DFT results

With HSE06, we obtain for hexagonal perovskite Ba5Ta4O15 a computed E_gap of 4.55 eV. Measurements on it find a band gap of 4.5 eV (powder, diffuse reflectance).
With r2SCAN, we obtain for CrMnFeAl in R3m a computed E_gap of 0.00 eV.
Calculations on Cs2Rb2TeSe in C2/c (Imm2 order) with r2SCAN50 yield a computed E_gap of 4.80 eV.
Calculations on C10H10O4S2 in P-1 with r2SCAN+rVV10 yield a computed E_gap of 3.02 eV.